Simulation summary

- intermetallic Ti3Ga (Pm-3n, no. 223): HSE volume 16 Å³ per atom [experiment: Ti3Ga (P63/mmc): volume 16.54 Å³/atom (diffraction)]
- Pb7STe6 (C2/m), +1% biaxial strain in the (001) plane: SevenNet-0 (machine-learned potential) volume 35 Å³ per atom
- RaCuFeCmO5 (P4mm, no. 99): r2SCAN+U volume 14 Å³ per atom
- CaPtZn2 (Pnma): r²SCAN volume 19 Å³ per atom
- RbSnPO4 (P21/m, no. 11): r²SCAN volume 20 Å³ per atom
- strontium cadmium uranium sulfide Sr2CdUS5 (Cmc21, no. 36): r2SCAN+rVV10 volume 25 Å³ per atom
- intermetallic La5Co4 (C2/m, no. 12): r²SCAN volume 26 Å³ per atom
- intermetallic YPdAg2 (I4/mmm, no. 139): r²SCAN volume 19 Å³ per atom
- LiSr4B3N6 (Im-3m, no. 229): r2SCAN+rVV10 volume 15 Å³ per atom [experiment: volume 14.80 Å³/atom (diffraction)]
- La3CuZrS7 (P63), +1.2% biaxial strain in the (10-10) plane: r²SCAN volume 24 Å³ per atom
- titanium zirconium bismuth antimonide Ti4Zr4BiSb3 (Amm2, no. 38): SOGGA volume 20 Å³ per atom
- intermetallic Ag5Zn2Sn (I4/mmm, no. 139): r²SCAN volume 17 Å³ per atom
- nickel iron oxide Ni7Fe22O40 (P2, no. 3): r2SCAN+U volume 11 Å³ per atom
- intermetallic Mg2ZnCdIn2 (P-4m2, no. 115): rMS-RPBEl volume 24 Å³ per atom
- intermetallic Sr2MnRh4Sn3 (P-4m2, no. 115): r²SCAN volume 22 Å³ per atom
- Ba3Y2H2O5 (Imm2): r²SCAN volume 19 Å³ per atom
- intermetallic Ta2NbV2 (Amm2, no. 38): r²SCAN volume 16 Å³ per atom
- rhodium ruthenium oxide RhRu2O6 (P321, no. 150): r²SCAN volume 10 Å³ per atom
- CsPtF6 (R-3m): PET-MAD-S 1.6 (machine-learned potential) volume 18 Å³ per atom
- silver cobalt iodide Ag2CoI4 (I-42m, no. 121): r2SCAN+U+rVV10 volume 35 Å³ per atom
- K3NaCd2Bi2O (Immm, no. 71): r²SCAN volume 29 Å³ per atom
- YbPdSn (P-62m): r²SCAN volume 22 Å³ per atom
- BaCaCd2Sn2P4 (R3m, no. 160): r2SCANh volume 25 Å³ per atom
- K2NaTaTe4 (I-42m): r2SCAN+rVV10 volume 35 Å³ per atom